Computed values

C17H11NO (space group P-1) / r2SCAN+rVV10 / formation energy 0.0 eV/atom
HgZnS2 (space group I-42d) / r²SCAN / formation energy -0.6 eV/atom
Ba4PSe2Cl (space group P2/m) / r2SCAN+rVV10 / formation energy -2.2 eV/atom
θ-Fe3C / r²SCAN / formation energy 0.2 eV/atom; vs observed: formation enthalpy = 21 kJ/mol (298 K)
SrCo2Br6 (space group C2/c) / r2SCAN+U+rVV10 / formation energy -1.2 eV/atom
NiFe2Si2O8 (space group P21/c) / r2SCAN+U / formation energy -2.2 eV/atom
MgSe (space group P42/mmc) / r²SCAN / formation energy -1.2 eV/atom; vs observed: MgSe (rocksalt, Fm-3m): formation enthalpy = -272.3 kJ/mol, or -1.411 eV/atom (298 K)
Y2AuIn (space group Fm-3m) / r2SCAN+rVV10 / formation energy -0.7 eV/atom
Ti2Sn (space group P63/mmc) / PBEsol / formation energy -0.4 eV/atom
TaMoCrC (space group P4/nmm) / r²SCAN / formation energy -0.3 eV/atom
Hf6NbIn5 (space group Cmmm) / r²SCAN / formation energy -0.2 eV/atom
BaPb2MnBr8 (space group P2/m) / r2SCAN+U+rVV10 / formation energy -1.4 eV/atom
LiAgSnCl6 (space group P-31c) / r²SCAN / formation energy -1.3 eV/atom
hexagonal Mn5Si3 / vdW-DF2 / formation energy -0.1 eV/atom; vs observed: formation enthalpy = -230.1 kJ/mol, or -0.29813 eV/atom
AuSn4 (space group I41/a) / MACE-MPA-0 (machine-learned potential) / formation energy -0.1 eV/atom; vs observed: AuSn4 (Aea2): formation enthalpy = -39.5 kJ/mol, or -0.08188 eV/atom (solution calorimetry)
La3Pd5 (space group Cmcm) / r²SCAN / formation energy -0.8 eV/atom
orthorhombic TbMnO3 / MS2 / formation energy -2.8 eV/atom
C9H11N3S2 (space group P-1) / r2SCAN+rVV10 / formation energy 0.0 eV/atom
In3I2Cl (space group I4/mmm) / r2SCAN+rVV10 / formation energy -0.6 eV/atom
Y2SbO5 (space group P-1) / r2SCAN+rVV10 / formation energy -3.1 eV/atom
SrCaCdO2Cl2 (space group Cm) / r²SCAN / formation energy -2.4 eV/atom
Sr3CaU2N6 (space group C2/m) / r²SCAN / formation energy -1.4 eV/atom
Li2Nb2Se3S (space group P3m1) / MS2 / formation energy -1.2 eV/atom
TaPd5Al4 (space group P4/mmm) / optPBE-vdW (remark: doubtful: it includes the strain energy of another functional's geometry) / formation energy -0.7 eV/atom
Rb7NaZn2O6 (space group P-1) / r²SCAN / formation energy -1.4 eV/atom
CuGa2S3Br (space group Cm) / PET-MAD-S 1.6 (machine-learned potential) / formation energy -0.8 eV/atom
Heusler HfPd2Sn (space group Fm-3m) / r²SCAN / formation energy -0.7 eV/atom
BaPt2SnBi (space group P21/m) / r2SCAN+rVV10 / formation energy -0.8 eV/atom
Hf2WC3 (space group P-3m1) / HSE06 (remark: doubtful: it includes the strain energy of another functional's geometry) / formation energy -0.7 eV/atom
LiBa2AgAs2 (space group P-6m2) / r²SCAN / formation energy -1.1 eV/atom
Y4Bi2Se9 (space group P-1) / r2SCAN+D3(BJ) / formation energy -1.6 eV/atom
SrW4Ge (space group Pmma) / r²SCAN / formation energy -0.1 eV/atom